Simulation summary

| crystal | symmetry | system | functional | remark | result | experiment |
|---|---|---|---|---|---|---|
| Fe2Pt5Rh5 | C2/m | - | r²SCAN | - | states at the Fermi level 0.88 per eV per atom | - |
| Na3PaPu3Te8 | R-3m | - | r2SCAN+rVV10 shifted to the HSE06 gap | - | computed onset above band gap 0.00 eV; direct absorption at 589 nm 7.2 per μm; efficiency of an ideal solar cell 0.5 μm thick by direct absorption 17.9 % | - |
| Pt5Ti3 | P4/mmm | - | SevenNet-l3i5 (machine-learned potential) | - | volume 16 Å³/atom | Pt5Ti3 (Ibam): volume 15.21 Å³/atom (diffraction) |
| C10H12N4O2SZn | P-1 | - | r2SCAN+rVV10 | - | field gradient Vzz (Zn) -5.01 ×10²¹ V/m²; field gradient's asymmetry (Zn) 0.32; quadrupole coupling size (Zn) 14.8 MHz; highest NQR line (Zn) 4.35 MHz; field gradient Vzz (S) 19.2 ×10²¹ V/m²; field gradient's asymmetry (S) 0.03 | - |
| Rh5Zn6 | Immm | - | r²SCAN | - | colour CIELAB (L*) 80; colour CIELAB (a*) -1; colour CIELAB (b*) 5; colour CIELAB (C*) 5 | - |
| titanium carbide (100)/arsenic telluride (001) | - | - | r2SCAN+rVV10 | this method failed a lab check: work of separation | work of separation 0.56 J/m² | - |
| ILaO4Y2 | P4/mmm | - | HSE | - | formation energy -3.3 eV/atom | - |
| La2S3Y2 | C2/m | - | r2SCAN+rVV10 | - | states at the Fermi level per eV per atom of its element (La 5d) 0.70; states at the Fermi level per eV per atom of its element (La 4f) 0.16; states at the Fermi level per eV per atom of its element (Y 4d) 0.81; states at the Fermi level per eV per atom of its element (S 3p) 0.054 | - |
| Nb4Se8Sn | C2/m | - | r2SCAN+rVV10 | - | resistivity times mean free path along worst axis 208 ×10⁻¹⁶ Ω m² | - |
| YSc2GeC | P4/mmm | - | r²SCAN | - | colour CIELAB (L*) 72; colour CIELAB (a*) 0.00; colour CIELAB (b*) 2; colour CIELAB (C*) 2 | - |
| H4PtSr | P4/mmm | - | r2SCAN+rVV10 | - | magnetic moment 0.0 μB/atom | - |
| MoCrMnGa | F-43m | - | r²SCAN | - | wavelength (dip in reflectance) 490 nm; reflectance (dip in reflectance) 49 % | - |
| Sr2Hf7O16 | R-3 | at 300 K | r²SCAN | - | cubic forces at classical thermal displacements percent of harmonic 13; four phonon percent of heat carrying phonons scattering 4; tunnelling percent of conductivity 11 | - |
| Sr2TaVO6 | P21/c | - | r2SCAN+U | - | Curie Weiss temperature -34 K | - |
| AuCsH2 | R-3m | - | DSH | - | computed smallest direct gap 6.089 eV | - |
| Fe2F5·2H2O | C2/c | - | r2SCAN+U | - | distance to the next valence band of its spin 1.64 eV | - |
| MoRu3 | P63/mmc | - | PBEsol+DMFT at 600 K with a fixed double counting | - | magnetic ions' share of the states at the poorer edge of the gap by DMFT, taken as 0 if there is no gap or a wide band sets it 0.00 % | - |
| praseodymium oxysulphide | P-3m1 | - | r²SCAN | - | formation energy -3.3 eV/atom | formation enthalpy -1743 kJ/mol (powder, average of compiled experimental values) |
| K6Po2Se | Immm | - | r2SCAN shifted to the HSE06 gap + spin-orbit coupling | - | refractive index at 589 nm (along a) 2.21; refractive index at 589 nm (along b) 2.27; refractive index at 589 nm (along c) 2.25 | - |
| SrSn3S4 | Pm | - | r²SCAN | - | shear modulus 22 GPa; Young's modulus 55 GPa | - |
| F9Ga2In | P321 | T = 600 K | r²SCAN | - | frequency below which heat is carried in 100 nm grains (50%) 62 cm-1; frequency below which heat is carried in 100 nm grains (90%) 300 cm-1 | - |
| β-mercuric sulfide | - | - | DFT-LDA | - | formation energy -0.3 eV/atom | formation enthalpy -53.6 kJ/mol (metacinnabar, 298 K) |
| NiAs-type BiRh | - | - | r²SCAN | - | formation energy -0.2 eV/atom | - |
| PdTiS2 | R-3m | - | r²SCAN | - | shear modulus 29.8 GPa; Young's modulus 80.7 GPa; Poisson ratio 0.35; density 4.95 g/cm³; hydrostatic bulk modulus 77.7 GPa; universal anisotropy index 4.5 | - |
| Mo2S4Ti | C2/m | - | r²SCAN | - | mean Bader basin volume (Ti) 10.3 Å³; mean Bader basin volume (Mo) 13.0 Å³; mean Bader basin volume (S) 20.4 Å³ | - |
| AgPS4 | P-1 | - | r2SCAN+rVV10 shifted to the HSE06 gap | - | refractive index at 589 nm (at 31° from a) 2.30; refractive index at 589 nm (at 53° from b) 2.67; refractive index at 589 nm (at 38° from c) 5.21 | - |
| ZrVNiSi3 | Amm2 | - | MS-B86bl | - | volume 15 Å³/atom | - |
| CuCdHgGaTe4 | I-4 | - | r²SCAN | - | volume 31 Å³/atom | - |
| C7Cr3Ta4 | R3 | hafnium on the tantalum site (HfTa) (site 1 of 2), 1 out of 8 | GGA-PBEsol | - | density of states within about 0.4 eV of the Fermi level 0.515 states/eV per atom; spin polarisation near the Fermi level 26.00 %; net spin moment of the cell 9.133 μB; largest spin moment on one atom 1.538 μB | - |
| Bi2MgO6Pd | P2_1/c | - | r²SCAN | - | mean phonon frequency (Bi) 100 cm-1; mean phonon frequency (Mg) 305 cm-1; mean phonon frequency (Pd) 268 cm-1; mean phonon frequency (O) 394 cm-1 | - |
| AuNi3Si4Y2 | P-4m2 | - | r²SCAN | - | states at Fermi level with spin-orbit coupling 0.36 per eV per atom | - |
| Hf4ScSe8 | R-3m | - | r²SCAN | - | mean Bader basin volume (Sc) 11.1 Å³; mean Bader basin volume (Hf) 13.6 Å³; mean Bader basin volume (Se) 30.3 Å³ | - |